1T-NbTe2 [P-3m1], +1.5% uniaxial strain along [11-20] | HSE06+D3(BJ) | volume 24 Å³ per atom; vs experiment: unstrained NbTe2 (C2/m): volume 26.20 Å³/atom (diffraction)